Computed values

At the r²SCAN level, In6Ga3Sn [R32] shows a cohesive energy (E_coh) of 2.55 eV per atom, a DOS at the Fermi level of 0.37 per eV per atom, a band value of the electronic specific heat coefficient of 8.8 mJ/(mol K²), a density ρ of 6.78 g/cm^3 and an E_form (SOC) of 0.071 eV per atom.
Experiment gives PdBi (P21) a Sommerfeld coefficient of 4.42 mJ/(mol K²) (below 5 K, from the heat capacity, on a single crystal). Experiment gives PdBi (sobolevskite, P63/mmc) a density of 11.88 g/cm³ (X-ray density). According to r²SCAN, polarite (PdBi) has a convex hull distance ΔE_hull of 42 meV per atom, a cohesive energy (E_coh) of 3.45 eV per atom, a DOS at the Fermi level of 0.41 per eV per atom, a band value of the electronic specific heat coefficient of 1.92 mJ/(mol K²), a density ρ of 12.21 g/cm^3 and an E_form (SOC) of -0.190 eV per atom.
Experimentally, CuGaSe2 (I-42d) has a linear thermal expansion coefficient of 13.1 10⁻⁶/K (chalcopyrite, along a, 300 to 670 K). According to r²SCAN, chalcopyrite copper gallium diselenide (CuGaSe2) has an isotropically averaged linear thermal expansion coefficient (TEC) at 300 K of 8.975 10⁻⁶/K, a heat-capacity-weighted average of the mode Grüneisen parameters at 300 K of 1.050, an isobaric heat capacity Cp at T = 300 K of 95.28 J/(mol K) and a S_298.15 of 144.40 J/(mol K).
At the r²SCAN level, the La-Y-Mg compound La14YMg [Amm2] shows a convex hull distance ΔE_hull of 29 meV per atom, a cohesive energy (E_coh) of 3.80 eV per atom, a DOS at the Fermi level of 1.22 per eV per atom, a band value of the electronic specific heat coefficient of 46.1 mJ/(mol K²) and a density ρ of 5.90 g/cm^3.